Calculated properties

HSE06 predicts that brownmillerite Sr2Mn2O5 (space group Ima2) has a calculated direct band gap of 2.16 eV.
HSEsol predicts that Br16 Ca5 Pb2 Sn1 (space group Cm) has a calculated direct band gap of 3.77 eV, a calculated density of 3.94 g/cm3 and an energy above the convex hull of competing phases of 12 meV/atom.
HSE06 gives Mg3 Se4 Zn1 (space group Pmn2_1) a calculated direct band gap of 3.34 eV.
HSE06 predicts that Al2 S1 Te2 (space group Cc) has a calculated direct band gap of 3.25 eV and a calculated band gap in the presence of spin-orbit coupling of 2.97 eV.
r2SCAN+rVV10 predicts that Ag2 Ba1 Br8 Np1 (space group P-1) has a calculated direct band gap of 0.94 eV and a calculated band gap in the presence of spin-orbit coupling of 0.99 eV.
HSE06 gives PbInS2Br (space group P21/m) a calculated direct band gap of 2.59 eV, a calculated band gap in the presence of spin-orbit coupling of 2.22 eV and a calculated spin-orbit-corrected direct band-gap energy of 2.50 eV.
HSE06 predicts that C16H17NO5 (space group P-1) has a calculated direct band gap of 3.53 eV and a calculated band gap in the presence of spin-orbit coupling of 3.53 eV.
r2SCAN gives Cu3 Sb4 Y3 (space group I-43d) a calculated direct band gap of 0.48 eV and a calculated band gap in the presence of spin-orbit coupling of 0.35 eV.
r2SCAN+rVV10 predicts that strontium peroxide (space group Pnma) has a calculated direct band gap of 3.05 eV.
HSE06 predicts that As1 Ca1 F5 (space group P2_1/c) has a calculated direct band gap of 6.68 eV and a calculated band gap in the presence of spin-orbit coupling of 6.67 eV.
HSE06 gives Al2 Ca1 F2 O8 Sr5 (space group Fmm2) a calculated direct band gap of 6.41 eV and a calculated band gap in the presence of spin-orbit coupling of 6.00 eV.
HSE06 predicts that K2SnGeBr6 (space group R3) has a calculated direct band gap of 2.16 eV, a calculated band gap in the presence of spin-orbit coupling of 1.95 eV and a calculated spin-orbit-corrected direct band-gap energy of 1.95 eV.
HSE06 gives Ba2 O3 Zn1 (space group C2/c) a calculated direct band gap of 4.53 eV and a calculated band gap in the presence of spin-orbit coupling of 4.49 eV.
GW (G0W0 from HSE06) gives Se1 Si2 (space group Cmcm) a calculated direct band gap of 1.04 eV, a QP weight at the VBM of 0.79 and a spectral weight of the quasiparticle peak at the CBM of 0.80.
HSE06 gives silicon triboride (space group Imma) a calculated direct band gap of 2.22 eV and a calculated band gap in the presence of spin-orbit coupling of 2.18 eV. As measured, it has a band gap of 2.0 eV (diffuse reflectance).
r2SCAN predicts that Cr1 Cs3 H6 (space group Fm-3m) has a calculated direct band gap of 2.95 eV.
GW (G0W0 from r2SCAN) gives wurtzite-derived Mg2SbN3 (space group Cmc2_1) a calculated direct band gap of 3.08 eV, a QP weight at the VBM of 0.76, a spectral weight of the quasiparticle peak at the CBM of 0.80, a calculated band gap in the presence of spin-orbit coupling of 3.09 eV and a calculated spin-orbit-corrected direct band-gap energy of 3.09 eV.
r2SCAN+rVV10 predicts that Ag2 Hg1 Se3 Si1 Te1 (space group Cm) has a calculated direct band gap of 0.36 eV and a calculated band gap in the presence of spin-orbit coupling of 0.29 eV.
HSE06 gives Ag1 Na2 O4 Pd1 (space group P2/m) a calculated direct band gap of 1.94 eV.
GW (G0W0 from r2SCAN) predicts that Ba1 Cu2 F8 (space group C2) has a calculated direct band gap of 2.95 eV, a QP weight at the VBM of 0.59, a spectral weight of the quasiparticle peak at the CBM of 0.59, a calculated band gap in the presence of spin-orbit coupling of 2.90 eV and a calculated spin-orbit-corrected direct band-gap energy of 2.95 eV.
r2SCAN predicts that Bi1 Lu1 O3 (space group R3c) has a calculated direct band gap of 3.70 eV and a calculated band gap in the presence of spin-orbit coupling of 2.98 eV.
HSE06 predicts that K1 N1 O1 Si1 (space group P2_12_12_1) has a calculated direct band gap of 4.64 eV.
HSE06 gives CoICl (space group Pna21) a calculated direct band gap of 3.18 eV and a calculated band gap in the presence of spin-orbit coupling of 3.11 eV.
r2SCAN gives Cu2O(SO4) (space group C2/m) a calculated direct band gap of 1.12 eV.